Calculated properties

r2SCAN+SOC run on monoclinic Ag2AuAlF6 in C2/m, No. 12, holes in the valence band finished: highest power factor normalised by the relaxation time at 300 K = 20 ×10¹⁰ W/(m K² s), highest power factor normalised by the relaxation time at 600 K = 26 ×10¹⁰ W/(m K² s), highest power factor normalised by the relaxation time at 900 K = 25 ×10¹⁰ W/(m K² s)
r2SCAN+rVV10 with HSE06 band edges run on hexagonal InGaO3(11-20)/pyrite-type platinum diarsenide (100) heterojunction finished: valence band offset E_v(film) − E_v(substrate) = -2.64 eV, conduction band offset E_c(film) − E_c(substrate) = -0.06 eV
r2SCAN run on orthorhombic TbCuB5O10 in Ibam, No. 72 finished: heat of formation = -2.6 eV atom⁻¹
r2SCAN run on La2PdCu2 in C2/m finished: average La Bader charge = 1.37 e, average Pd Bader charge = -1.16 e, average Cu Bader charge = -0.79 e
r2SCAN+rVV10 run on orthorhombic LiGe3N4 in Pca21, No. 29 finished: total magnetic moment per atom = 0.0 Bohr magnetons per atom
LDA run on Ba3PtO4 in I4/mmm, +1% biaxial strain in the (001) plane, other dimensions held finished: frequency of the lowest Γ-point optical mode (negative values denote imaginary frequencies) = 35.71 cm⁻¹
r2SCAN+rVV10 run on triclinic C17H15NO in P-1, No. 2 finished: mean atomic volume = 9 Å^3/atom
r2SCAN run on La8PtUTa6O32 in P1, (011) surface (remark: may be polar) finished: surface energy σ = 1.2 J/m^2
r2SCAN run on orthorhombic RbSrInO3 in Cmcm, No. 63 finished: convex hull distance ΔE_hull = 35 meV atom⁻¹, atomisation energy per atom = 4.36 eV atom⁻¹, mass density = 4.96 g/cc
r2SCAN run on MnGe3O8 in Cmmm, (110) surface finished: surface energy σ = 1.2 J/m^2
r2SCAN run on tetragonal La2W2N5 in P4/mmm, No. 123 finished: minimum W–N interatomic distance = 1.92 Å, minimum La–N interatomic distance = 2.66 Å
r2SCAN run on triclinic Ca8Al3 in P-1, No. 2 finished: average atomic basin volume of calcium from Bader analysis = 18.9 Å³, average atomic basin volume of aluminum from Bader analysis = 67.5 Å³
r2SCAN with HSE06 band edges run on rhombohedral RbLuO2 in R-3m, No. 166, native Lu interstitial (remark: further charges may be stable) finished: zero-phonon line for hole capture in charge state +1 = 2.87 eV, d_FC (hole capture, initial charge state +1) = 0.51 eV, mean energy of the phonons coupled to hole capture by a centre of charge +1 = 61 meV, lower-bound Huang-Rhys factor for capture of a hole by the defect with charge +1 = 8.3, PL band maximum ħω_max for radiative capture of a VBM hole in charge state +1 = 2.36 eV
r2SCAN run on tetragonal AgMg2InS4 in I-42m, No. 121 finished: calculated energy gap = 2.2 eV
r2SCAN run on Na2Ca(SO4)2 in C2/c finished: mean atomic volume = 13 Å^3/atom; vs experiment: volume 12.78 Å³/atom (diffraction)
r2SCAN run on hcp metallic lead finished: reflectance dip wavelength = 690 nm, R at the reflectance dip = 67 %